The electron affinity of gold is 223 kJ/mol.

The electron affinity of mercury is not positive, as its atom forms no stable anion.

The electron affinity of thallium is 31 kJ/mol.

In the gas phase, lead has an electron affinity of 34 kJ/mol as a free atom.